Task: estimate the DFT (PBEsol) result for rhombohedral barium titanate (uniaxially strained by +3% along [0001]).
Answer: lowest optical phonon at the zone centre (negative if imaginary) 146.5 cm⁻¹, mean lattice thermal conductivity at 300 K 5.904 W/(m K), lattice thermal conductivity across the c axis at 300 K 6.394 W/(m K) and mean lattice thermal conductivity at 300 K with a single isotope of each element 5.925 W/(m K)
In the lab, unstrained BaTiO3 (P4mm) shows a thermal conductivity of 0.048 W/(cm K) (polycrystal, 300 K) and a thermal conductivity of 4.2 W/(m K) (single crystal, in the basal plane, 295 K, scanning thermal microscopy).

Task: estimate the r2SCAN meta-GGA result for Y3Be2Si4 (yttrium beryllium silicide) (#189).
Answer: net magnetic moment 0.0 μB/atom

Task: estimate the r2SCAN meta-GGA result for Y2ThGe2 (yttrium thorium germanide) (#127).
Answer: density 7.22 g/cm³, cohesive energy 5.16 eV/atom and states at Fermi level 0.445 per eV per atom

Q: What does HSE06 hybrid DFT give for Ga(P)^× (site 3 of 4) in InGa3Al2P6 (indium gallium aluminum phosphide) (#146) (24 atoms/cell) (remark: doubtful: the moment doesn't fit the electron count, so bands are partly filled on this k-mesh)?
A: The calculated widest gap near the Fermi level is 0.862 eV, the calculated gap between filled and empty levels is 0.000 eV, the net spin moment of the cell is 1 μB and the largest spin moment on one atom is 0.187 μB.

Q: What does r2SCAN+rVV10 give for Ca3Mg2Au2P4 (P-3m1)?
A: The net magnetic moment is 0.0 μB/atom.

Q: What does r2SCAN meta-GGA give for tripotassium phosphate (#62)?
A: The density is 2.63 g/cm³, the energy above competing phases is -186 meV/atom and the cohesive energy is 4.56 eV/atom.
In experiments on it, the density is 2.564 g/cm³ (orthorhombic, 290 K).

Task: estimate the r2SCAN meta-GGA result for CaFeOSe (#62).
Answer: net magnetic moment 0.0 μB/atom

Q: What does r2SCAN meta-GGA give for NaCuMn3Se4 (sodium copper manganese selenide) (#8)?
A: The volume is 24 Å³/atom.

Task: estimate the r2SCAN meta-GGA result for Sc2NiAs (P21/m).
Answer: density 5.24 g/cm³, energy above competing phases 63 meV/atom, cohesive energy 4.86 eV/atom and states at Fermi level 0.68 per eV per atom

Q: What does r2SCAN+rVV10 give for TlBa2Br5 (I4/mcm)?
A: The density is 5.37 g/cm³, the energy above competing phases is 56 meV/atom and the cohesive energy is 3.88 eV/atom.

Task: estimate the r2SCAN meta-GGA result for Fe2TiSi (iron titanium silicide) (#123).
Answer: volume 11 Å³/atom

Q: What does r2SCAN meta-GGA give for LiCa2Os3 (P63/mmc)?
A: The density is 10.11 g/cm³, the energy above competing phases is 23 meV/atom, the cohesive energy is 5.00 eV/atom and the states at Fermi level is 0.36 per eV per atom.

Task: estimate the DFT (PBE) result for Y(Cu)^× in intermetallic Y3ScCu4 (#229) (32 atoms/cell).
Answer: density of states within about 0.4 eV of the Fermi level 0.855 states/eV per atom

Q: What does rVV10 give for B2NP (I-42d) (+1.5% biaxial strain in the (110) plane)?
A: The hole mass (harmonic mean over directions) is 0.640 m_e.

Task: estimate the DFT (PBEsol) result for L12 ScPt3 (#221).
Answer: bulk modulus 228 GPa

Task: estimate the r2SCAN+D4 result for α-mercurous molybdate (#15).
Answer: net magnetic moment 0.0 μB/atom